Computed values

When rhombohedral strontium nickel oxide Sr$_4$NiO$_6$ (R$\bar{3}$c) (for T = 600 K) is calculated with r2SCAN+U, the phonon frequency below which 50% of the heat is carried for a grain size of 100 nm is 76 cm^-1 and the phonon frequency below which 90% of the heat is carried for a grain size of 100 nm is 226 cm^-1.

Measurements on unstrained PdSn (Pnma) find a volume of 18.74 Å³/atom (diffraction). When PdSn (Pnma) (+0.8% uniaxial strain along [010]) is calculated with r2SCAN, the mean atomic volume is 19.5 Å^3/atom.